Calculations on Y2Pd15Ag2 [R-3m] with r²SCAN yield a volume of 16.9 Å³/atom.
Calculations on RuZn3 [I4/mmm, #139] with r²SCAN yield an electrons per atom (filled shells, Ru 4d) of 8.0, a band centre from the Fermi level (filled shells, Ru 4d) of -1.87 eV, an electrons per atom (filled shells, Zn 3d) of 10 and a band centre from the Fermi level (filled shells, Zn 3d) of -7.23 eV.
Calculations on SrCa4Si2 [P4/nmm, #129] with r²SCAN yield a net moment of 0.00 μB/atom.
With r²SCAN, we obtain for Na2BaSi2O6 [P2_1, #4] a mean on site force constant (Na) of 57 N/m, a mean on site force constant (Ba) of 96 N/m, a mean on site force constant (Si) of 751 N/m and a mean on site force constant (O) of 297 N/m.
Calculations on TaSe2 [R-3m, #166] with r²SCAN+rVV10 yield an energy of formation of -0.91 eV/atom.
With r²SCAN+rVV10, we obtain for LiSr3AlSb2Se2 [P2/m, #10] a density of 4.47 g/cm³, an energy above competing phases of 5 meV/atom and a cohesive energy of 3.96 eV/atom.
Calculations on the neutral S self-interstitial in ZrMoS4 [P-3m1, #164] (48-atom cell, from the pure elements) with r²SCAN+rVV10 (remark: doubtful: the cells may differ in a second way, such as a distortion that only some of them made, so their differences needn't come from the stated change) yield a defect formation energy of 1.60 eV.
With MN15, we obtain for AgCNS [C2/c] a calculated band gap of 5.20 eV. Experimentally, AgCNS (C2/c) has a band gap of 3.4 eV (powder, nanostructure, diffuse reflectance).
Calculations on SrNiSi2O6 [C2/c] with r²SCAN+U yield a vibrational free energy (50 K) of 85 meV/atom, a vibrational free energy (100 K) of 84 meV/atom, a vibrational free energy (200 K) of 77 meV/atom, a vibrational free energy (298 K) of 63 meV/atom, a vibrational free energy (600 K) of -11 meV/atom and a vibrational free energy (1000 K) of -161 meV/atom.
With r²SCAN+rVV10, we obtain for a film of hexagonal AuSn(10-11) on SnSe(100) (Pnma) a shortest distance across of 2.61 Å.
With r²SCAN, we obtain for Y2AgF7 [R-3m, #166] a volume of 14.6 Å³/atom.
With PBE+D3, we obtain for tarapacaite (K2CrO4) an electronic permittivity of 2.78.